r2SCAN+rVV10 predicts that CuAsSe2 (Pnma) has an electron effective mass parallel to the layers of 0.26 m0, an electron DOS effective mass of 1.3 m0, a conduction-band effective DOS at 300 K of 3.5e+19 cm^-3, a gap to the next-higher conduction band of 0.00 eV, a mh* of 0.62 m0 and an in-plane hole effective mass of 0.47 m0.

r2SCAN+rVV10 gives PbCN2 (Pnma) an electron effective mass parallel to the layers of 0.55 m0, an electron DOS effective mass of 0.89 m0, a conduction-band effective DOS at 300 K of 2.1e+19 cm^-3, a gap to the next-higher conduction band of 0.00 eV, a mh* of 0.89 m0 and an in-plane hole effective mass of 0.68 m0.

r2SCAN+rVV10 predicts that triclinic Cs8CmO6 (P-1) has an electron effective mass parallel to the layers of 7.2 m0, an electron DOS effective mass of 4.2 m0, a conduction-band effective DOS at 300 K of 2.2e+20 cm^-3, a separation between the lowest conduction band and the next one of the same spin of 0.35 eV, a separation between Ec↑ and Ec↓ of 0.45 eV and a mh* of 31 m0.

r2SCAN+rVV10 predicts that monoclinic TiS3 (P21/m) has an electron effective mass parallel to the layers of 0.66 m0, an electron DOS effective mass of 1.2 m0, a conduction-band effective DOS at 300 K of 3.4e+19 cm^-3, a gap to the next-higher conduction band of 0.31 eV, a mh* of 0.77 m0 and an in-plane hole effective mass of 0.52 m0. Measurements on TiS3 (P21/m) find a hole mass of 0.95 m_e (along b, nano-ARPES).

r2SCAN+U+rVV10 predicts that monoclinic AgMn5Cl12 (C2/m) has an electron effective mass parallel to the layers of 9.4 m0, an electron DOS effective mass of 8.7 m0, a conduction-band effective DOS at 300 K of 6.4e+20 cm^-3, a separation between the lowest conduction band and the next one of the same spin of 3.77 eV, a mh* of 8.2 m0 and an in-plane hole effective mass of 5.7 m0.

r2SCAN+rVV10 gives monoclinic CaSO4·2H2O (C2/c) an electron effective mass parallel to the layers of 0.55 m0, an electron DOS effective mass of 0.54 m0, a conduction-band effective DOS at 300 K of 1e+19 cm^-3, a gap to the next-higher conduction band of 1.46 eV, a mh* of 14 m0 and an in-plane hole effective mass of 11 m0.

r2SCAN+U gives orthorhombic Tl2InMoF6 (Pmmn) an electron effective mass parallel to the layers of 0.61 m0, an electron DOS effective mass of 1.2 m0, a conduction-band effective DOS at 300 K of 3.4e+19 cm^-3, a separation between the lowest conduction band and the next one of the same spin of 0.00 eV, a separation between Ec↑ and Ec↓ of 0.08 eV and a mh* of 2.4 m0.

r2SCAN+rVV10 gives EuGeBr4 (C2) an electron effective mass parallel to the layers of 0.54 m0, an electron DOS effective mass of 0.88 m0, a conduction-band effective DOS at 300 K of 2.1e+19 cm^-3, a separation between the lowest conduction band and the next one of the same spin of 0.64 eV, a separation between Ec↑ and Ec↓ of 0.01 eV and a mh* of 24 m0.

r2SCAN+rVV10 gives monoclinic Bi3SbTe6 (P21/m) an electron effective mass parallel to the layers of 0.18 m0, an electron DOS effective mass of 0.60 m0, a conduction-band effective DOS at 300 K of 1.2e+19 cm^-3, a gap to the next-higher conduction band of 0.18 eV, a mh* of 0.81 m0 and an in-plane hole effective mass of 1.2 m0.